With r2SCAN, we obtain for the (10-11) surface of Zr3CN2 (P-3m1) (ending in half a plane of Zr over N, Zr and C) a surface relaxation Δz of the outer Zr atoms (relative to the slab center, outward positive) of -0.14 angstrom.
With r2SCAN + SOC, we obtain for holes in TaN (P-62m) (remark: The undoped crystal's own electrons and holes change the coefficient by 10 μV/K or more up to 10²⁰ per cm³ at 300 K, up to 10²¹ at 600 K and up to 10²¹ at 900 K, and the second set's often at heavier doping and lower temperature too. Those values, of which some even have their sign reversed, hang on the overlap, and on giving electrons and holes the same relaxation time. r2SCAN can close a real gap. HSE06 gives these bands no gap) a Seebeck coefficient at 600 K and a carrier concentration of 1e+18 cm⁻³ of -2 uV/K, a Seebeck coefficient at 600 K and a carrier concentration of 1e+19 cm⁻³ of -2 uV/K, a Seebeck coefficient at 600 K and a carrier concentration of 1e+20 cm⁻³ of -2 uV/K and a Seebeck coefficient at 600 K and a carrier concentration of 1e+21 cm⁻³ of 0 uV/K.
Calculations on selenium dioxide (P42/mbc, tetragonal) with r2SCAN+rVV10 yield a theoretical VBM–CBM gap of 4.03 eV.
With r2SCAN, we obtain for Rh on top of AlSb (110) an interfacial energy per unit area (γ_int) of -1.02 J m-2.
With r2SCAN, we obtain for BaCu6Te6S (P2, monoclinic) an intraband plasma frequency of 0.43 eV, a square root of the mean-square Fermi velocity of 2.71 ×10⁵ m/s, an electrical resistivity times electron MFP of 775 ×10⁻¹⁶ Ω m², a minimum unscreened plasma frequency of 0.30 eV, a highest plasma frequency ω_p in any direction of 0.52 eV and a figure of merit ρλ along the optimal transport axis of 566 ×10⁻¹⁶ Ω m².
Calculations on CmI2Br (C2/m) with r2SCAN+rVV10 yield a ΔE_f of -1.68 eV atom⁻¹.
Calculations on SrCl2·6H2O (P321, trigonal) with HSE06 yield a high-frequency dielectric constant of 2.32, a refractive index (RI) of 1.52, a linear birefringence of 0.053, a reflectivity below the band gap of 0.043 and an optical polarizability of 15.8 Å³ per formula unit. Experimentally, it has a refractive index of 1.5364 (at 589 nm).
Calculations on Ti6O (P-31m, trigonal) (-1% isotropic strain within the (11-20) plane) with r2SCAN yield a N(E) within ~0.2 eV of E_F of 0.674 states/eV per atom, an elastic strain energy of 2.328 meV atom⁻¹ and a mean in-plane stress (negative in compression) of -2.547 GPa.
Calculations on NaCa2Lu2AsSe2S2 (C2/m, monoclinic) with r2SCAN+rVV10 yield a net magnetic moment μ of 0.00 μB per atom.
With r2SCAN+rVV10, we obtain for C22H24N6O12Zn2 (P-1, triclinic) a bandgap pressure coefficient α_P of -41.5 meV/GPa, a theoretical slope of E_g versus the natural logarithm of volume of 0.77 eV, a theoretical volume deformation potential of the minimum direct band gap of 0.74 eV and a bulk modulus of 18.5 GPa.
Calculations on Zr6CN5 (C2/m, monoclinic) with phonons alone in r2SCAN, at 300 K yield an electron MFP at 300 K from r²SCAN of 6.5 nm.
With r2SCAN+D3(BJ), we obtain for Hf4S5Te3 (Pm) (-0.8% uniaxial strain along [100]) a wavenumber of the lowest-lying optical phonon at the Brillouin zone centre (negative if imaginary) of 17.34 1/cm.
With r2SCAN+rVV10, we obtain for AgTi3Te6 (R-3, rhombohedral) a distance between the nearest titanium and tellurium atoms of 2.76 angstrom and a distance between the nearest silver and tellurium atoms of 2.91 angstrom.
Calculations on BaCdPF (P4/nmm, tetragonal) with r2SCAN yield an elastic modulus c11 of 112 GPa, an elastic modulus c12 of 23.5 GPa, an elastic modulus c13 of 35.4 GPa, an elastic modulus c33 of 69.8 GPa, an elastic modulus c44 of 30.3 GPa and an elastic modulus c66 of 23.7 GPa.
With r2SCAN, we obtain for ScHf2Co (Pnma) a reflectance at a wavelength of 450 nm of 52 %, a reflectance at a wavelength of 550 nm of 55 %, a reflectance at a wavelength of 633 nm of 56 % and a reflectance at a wavelength of 650 nm of 56 %.
Calculations on CaPd15Bi4 (P4/mmm, tetragonal) with r2SCAN yield a mean imaginary dielectric constant ε₂ due to interband transitions at wavelengths of 800 to 2500 nm of 40.
Calculations on Ga3P2Sb (I-4m2, tetragonal) (at 3 GPa) with HSE06 yield a theoretical VBM–CBM gap of 1.35 eV. Experiment gives Ga3P2Sb (alloy, F-43m) a band gap of 1.65 eV (film).
Calculations on BaCa2Ag (P4/mmm, tetragonal) with r2SCAN yield a cohesive energy per atom of 2.38 eV atom⁻¹ and a crystal density of 3.57 g/cm^3.
Calculations on InAlTe3 (Cmc21, orthorhombic) with BEEF-vdW yield a cell volume per atom of 35.5 A^3/atom.
Calculations on RbHgAuS2 (P2/c, monoclinic) with r2SCAN+rVV10 shifted to the HSE06 gap yield a theoretical absorption onset relative to the band gap of 0.52 eV, a photon energy hν at the 10 per micron onset of direct absorption of 3.12 eV, an α_direct at λ = 589 nm of 0.00 per μm and a maximum theoretical PV efficiency for a 0.5-micrometer-thick absorber (direct absorption only) of 4.0 %.
Calculations on p-type conduction in lithium tantalate (P-1, triclinic) with r2SCAN + SOC yield a Seebeck coefficient at 900 K and a carrier concentration of 1e+18 cm⁻³ of 832 uV/K, a Seebeck coefficient at 900 K and a carrier concentration of 1e+19 cm⁻³ of 634 uV/K, a Seebeck coefficient at 900 K and a carrier concentration of 1e+20 cm⁻³ of 436 uV/K and a Seebeck coefficient at 900 K and a carrier concentration of 1e+21 cm⁻³ of 240 uV/K.
Calculations on BaAlAu2Ga (I-4m2, tetragonal) with LDA yield a ΔE_f of -0.63 eV atom⁻¹.
With r2SCAN, we obtain for a hole trapped by its own lattice distortion in SrCu2GeSe4 (Ama2, orthorhombic) (remark: no self-trapped carrier was found) a trapping energy of 0.00 eV.
Calculations on CaPuTiO6 (P-31c, trigonal) with r2SCAN yield a theoretical minimum direct band gap of 0.77 eV.
With r2SCAN, we obtain for Ca5Cu2 (C2/c, monoclinic) a ΔE_f of -0.04 eV atom⁻¹.
With r2SCAN, we obtain for Mg3Pd2Au2 (C2/m, monoclinic) a cell volume per atom of 16.5 A^3/atom.
With r2SCAN with HSE06 band edges, we obtain for an Al interstitial in kyanite (Al2SiO5) (at the chemical potential limit most favorable to the defect) (remark: further charges may be stable) a defect formation energy at the valence band maximum (q = +3) of -7.81 eV, a defect formation energy at the valence band maximum (q = +2) of -2.87 eV, a defect formation energy at the valence band maximum (q = +1) of 2.23 eV and a defect formation energy at the valence band maximum (q = 0) of 9.84 eV.
Calculations on Pnnm CaCl2(100) on C2/m BiSe2(10-1), fit 2 with r2SCAN+rVV10 yield a work of separation W_sep of 0.497 J m-2, a smallest cross-interface atomic separation of 2.82 angstrom and a dipole potential step across the interface of 0.998 eV.
Calculations on Fe2AlB2 (Cmmm) (at 600 K) with r2SCAN yield a median phonon MFP for thermal transport of 26 nm, a κ-weighted median phonon speed of 4.2 km s⁻¹ and a thermal-conductivity-weighted median phonon lifetime of 6.2 ps.
With r2SCAN, we obtain for CrNbN (P4/nmm, tetragonal) a net magnetic moment μ of 0.00 μB per atom.
Calculations on TaRu6In5 (Cmmm, orthorhombic) with r2SCAN yield a cell volume per atom of 16.2 A^3/atom.
With r2SCAN, we obtain for Sr2Cu15Ga2 (R-3m) a copper 3d occupation number per atom of 9.8, a centre of gravity of the occupied Cu 3d states with respect to the Fermi energy of -3.08 eV, a gallium 4s occupation number per atom of 1.4, a centre of gravity of the occupied Ga 4s states with respect to the Fermi energy of -6.47 eV, a gallium 4p occupation number per atom of 2.7 and a centre of gravity of the occupied Ga 4p states with respect to the Fermi energy of -3.93 eV.